First-principles data

When beta-lead(II) fluoride is calculated with OFR2, the isotropic shear modulus is 23.3 GPa, the isotropic Young's modulus is 63.5 GPa, the isotropic Poisson's ratio is 0.365, the elastic constant C11 is 114 GPa, the elastic constant C12 is 61.1 GPa and the elastic constant C13 is 61.1 GPa. Experimentally, PbF2 (Fm-3m) has a shear modulus of 22.43 GPa (fluorite, 298 K, Hill average of single-crystal elastic constants, resonance), a Young's modulus of 60.6 GPa (β), a Poisson's ratio of 0.334 (fluorite, 298 K, Hill average of single-crystal elastic constants, resonance), a C11 of 88.8 GPa (cubic, single crystal, 300 K) and a C12 of 47.2 GPa (fluorite, single crystal).
When tetragonal Hf16Ni31Al16Pb intermetallic (I-4m2) is calculated with r2SCAN, the energy of formation is -0.58 eV per atom.
When sodium at an interstitial site in anatase (titanium dioxide) is calculated with a hydrogen-like model (on r²SCAN's band mass) (remark: a hydrogen-like estimate), the defect's donor level, below the conduction-band bottom is 0.00 eV and the defect's deepest level, from the nearer band edge is 0.00 eV.
We ran r²SCAN with spin-orbit coupling on Ba9Bi4C6H6Te4I5F17 (P3) and found that its share of Rashba's pattern in the conduction edge's spins in r2SCAN is 100 %, its share of the conduction edge's spins on one axis in r2SCAN is 50 %, its overall share of the conduction edge's spins on one axis in r2SCAN is 50 % and its valley splitting of the valence edge in r2SCAN is 0.000 meV.
When monoclinic Zr4C3 (zirconium carbide) (C2/m) is calculated with r2SCAN, the density is 6.38 g/cm³, the energy above competing phases is 116 meV/atom, the cohesive energy is 7.33 eV/atom and the states at Fermi level is 0.32 per eV per atom.
When cubic lithium tetracyanoborate (P-43m) is calculated with r2SCAN, the electronic permittivity by r2SCAN is 2.16.
When double perovskite Cs2NaFeCl6 (Fm-3m) is calculated with r²SCAN+U+rVV10, the volume is 27.0 Å³ per atom. Measurements on it find a volume of 27.64 Å³/atom (300 K, diffraction).
When BaCuO4 (P-1) is calculated with MS0 (remark: doubtful), the mean electron mass is 2.04 electron masses.
When a vacancy on the tellurium sublattice in monoclinic HgCu2SiTe3S (Cm) (2a site (0.64, 0, 0.19), most favorable growth conditions for the defect) is calculated with r²SCAN+rVV10 with HSE06 band edges, the formation energy with Fermi level in mid gap is 1.43 eV.
We ran LDA on monoclinic SnTiBr6 (tin titanium bromide) (C2/m) and found that its volume is 28.4 Å³ per atom.
When tetragonal Ti2IrIn intermetallic (P4/mmm) is calculated with r2SCAN, the states at the Fermi level per eV per atom of its element (Ti 3d) is 1.26, the states at the Fermi level per eV per atom of its element (Ir 5d) is 0.19, the states at the Fermi level per eV per atom of its element (In 5s) is 0.027 and the states at the Fermi level per eV per atom of its element (In 5p) is 0.17.
We ran r2SCAN on tetragonal La4Ga2O (lanthanum gallium oxide) (I4/mmm) and found that its shear modulus is 25.1 GPa, its Young's modulus is 65.9 GPa, its Poisson ratio is 0.32, its density is 6.06 g/cm³, its hydrostatic bulk modulus is 57.8 GPa and its universal anisotropy index is 0.95.
When orthorhombic Cs2KLuSb2 (cesium potassium lutetium antimonide) (Ibam) is calculated with r²SCAN+rVV10, the mean Bader charge (Cs) is 0.70 e, the mean Bader charge (K) is 0.72 e, the mean Bader charge (Lu) is 1.59 e and the mean Bader charge (Sb) is -1.86 e.
We ran r²SCAN+rVV10 with HSE06 band edges on hydrogen at an interstitial site in cubic Ag3TaS4 (silver tantalum sulfide) (P-43m) (in the growth regime where the defect forms most readily) (remark: further charges may be stable) and found that its formation energy with Fermi level at valence band top (charge +1) is 0.96 eV, its formation energy with Fermi level at valence band top (charge 0) is 2.46 eV and its formation energy with Fermi level at valence band top (charge -1) is 3.86 eV.
We ran r²SCAN+rVV10 on Ge26As28Te18Se28 glass (remark: a learned potential made the glass) and found that its mean Born charge (As) is 0.26 e, its mean Born charge (Ge) is 2.06 e, its mean Born charge (Se) is -1.57 e and its mean Born charge (Te) is -0.96 e.
When Ag4Zn3Ga (P4/mmm) is calculated with r2SCAN, the field gradient Vzz (Ga) is -1.41 ×10²¹ V/m², the field gradient's asymmetry (Ga) is 0.00, the quadrupole coupling size (Ga) is 5.83 MHz and the highest NQR line (Ga) is 2.91 MHz.
When monoclinic AgCaGe2O6 (C2/c) is calculated with r2SCAN, the largest spin moment within a sphere is 0.42 μB.
When Al2CO (I-42d) (-1% uniaxial strain along [100]) is calculated with r2SCAN, the lowest optical phonon at the zone centre (negative if imaginary) is 277.9 cm⁻¹, the mean lattice thermal conductivity at 300 K is 43.68 W/(m K), the lattice thermal conductivity across the c axis at 300 K is 41.50 W/(m K), the lattice thermal conductivity along the c axis at 300 K is 48.03 W/(m K) and the mean lattice thermal conductivity at 300 K with a single isotope of each element is 43.75 W/(m K).
When tetragonal YAu2ZnAl intermetallic (I-4m2) is calculated with r2SCAN, the states at Fermi level with spin-orbit coupling is 0.47 per eV per atom.
We ran r²SCAN+rVV10 with HSE06 band edges on a PtCoO2 (01-12) contact to rhombohedral CuAlO2 (01-12) (remark: this method failed a lab check: a barrier's change between two metals on one substrate) and found that its electron barrier is 2.13 eV and its hole barrier is 1.37 eV.
When SbO2F (Cc) is calculated with r2SCAN (remark: signs depend on the cell's orientation), the piezoelectric stress coefficient (e31) is -0.14 C/m², the piezoelectric stress coefficient (e32) is 0.12 C/m², the piezoelectric stress coefficient (e33) is 0.23 C/m² and the piezoelectric stress coefficient (e35) is 0.54 C/m².
We ran r²SCAN+D3(BJ) on a two-dimensional crystal of rhombohedral BaBi2O4 (barium bismuth oxide) (R-3m) (2-layer slab) and found that its cleavage energy is 0.35 J/m².
When positive charge carriers (holes) in trigonal TaSrAsO6 (P312) is calculated with r²SCAN+SOC (remark: The holes are so heavy that they may hop rather than move in bands, which the calculation assumes), the Seebeck coefficient at 300 K (doping 1e+18 per cm³) is 802 μV/K, the Seebeck coefficient at 300 K (doping 1e+19 per cm³) is 604 μV/K, the Seebeck coefficient at 300 K (doping 1e+20 per cm³) is 406 μV/K and the Seebeck coefficient at 300 K (doping 1e+21 per cm³) is 210 μV/K.
We ran PET-MAD-S 1.6 (machine-learned potential) on Hf10Zn4AlGa (Cmmm) and found that its transverse speed of sound in a polycrystal is 1.961 km/s and its elastic Debye temperature is 245.6 K.